Computed values

formula & symmetry & functional & remark & result & experiment \\
\hline
CaZrSiO5 & C2/c & HSE06 & - & computed least direct gap 6.29 eV; computed band gap with spin-orbit coupling 6.27 eV & - \\
Bi2In4S9 & P-3c1 & HSE06 & - & computed least direct gap 2.21 eV; computed band gap with spin-orbit coupling 1.67 eV; computed least direct gap with spin-orbit coupling 1.90 eV & - \\
chromium(V) fluoride & P212121 & HSE06 & - & computed least direct gap 3.17 eV & - \\
PtSe2F & P-1 & HSE06 & - & computed least direct gap 1.33 eV; computed band gap with spin-orbit coupling 0.64 eV; computed least direct gap with spin-orbit coupling 1.26 eV & - \\
Cu3NbTeSe3 & R3m & HSE06 & - & computed least direct gap 2.50 eV; computed band gap with spin-orbit coupling 1.82 eV; computed least direct gap with spin-orbit coupling 2.48 eV & - \\
KEuBr3 & Cmcm & HSE06 & - & computed least direct gap 3.22 eV & - \\
Ba2YCrO6 & Fm-3m & HSE06 & - & computed least direct gap 1.85 eV & - \\
CdMnH2F8 & C2/m & HSE06 & - & computed least direct gap 5.26 eV & - \\
NaMgP & P4/nmm & r2SCAN & - & computed least direct gap 2.36 eV & - \\
CrMo2Se2S4 & R3m & HSE06 & - & computed least direct gap 0.79 eV & - \\
BaFeF4 & Cmc21 & HSE06 & - & computed least direct gap 4.01 eV; computed band gap with spin-orbit coupling 3.99 eV & - \\
CdAsP & I212121 & HSE06 & - & computed least direct gap 1.76 eV; computed band gap with spin-orbit coupling 1.15 eV & - \\
C3H10N10O & P-1 & HSE06 & - & computed least direct gap 4.02 eV; computed band gap with spin-orbit coupling 4.02 eV & - \\
LiSm2YTe5 & C2/m & r2SCAN & 4f levels left out & computed least direct gap 1.21 eV & - \\
KEu2CuS6 & Fddd & HSE06 & - & computed least direct gap 0.49 eV & - \\
Nd6Si4S17 & P-1 & HSE06 & 4f levels left out & computed least direct gap 3.47 eV & - \\
tolovkite (IrSbS) & P213 & HSE06 & - & computed least direct gap 2.32 eV; computed band gap with spin-orbit coupling 2.08 eV; computed least direct gap with spin-orbit coupling 2.18 eV & - \\
cubic zirconium(IV) oxide & Fm-3m & HSE06 & - & computed least direct gap 5.38 eV; computed band gap with spin-orbit coupling 4.98 eV & band gap = 5.8 eV (cubic fluorite, indirect); ZrO2 (monoclinic, P21/c): smallest direct gap = 5.3 eV (electron energy loss spectroscopy) \\
GdUH2I4 & P-6m2 & r2SCAN+rVV10 & - & computed least direct gap 0.48 eV; computed band gap with spin-orbit coupling 0.33 eV & - \\
Ti2Ni2GaSb & I-42d & HSE06 & - & computed least direct gap 0.71 eV; computed band gap with spin-orbit coupling 0.71 eV; computed least direct gap with spin-orbit coupling 0.71 eV & - \\
Ba2MgTe3 & Pnma & HSE06 & - & computed least direct gap 2.24 eV; computed band gap with spin-orbit coupling 1.98 eV; computed least direct gap with spin-orbit coupling 1.98 eV & - \\
Ruddlesden-Popper Sr2ZrO4 & I4/mmm & HSE06 & - & computed least direct gap 4.95 eV; computed band gap with spin-orbit coupling 4.73 eV & - \\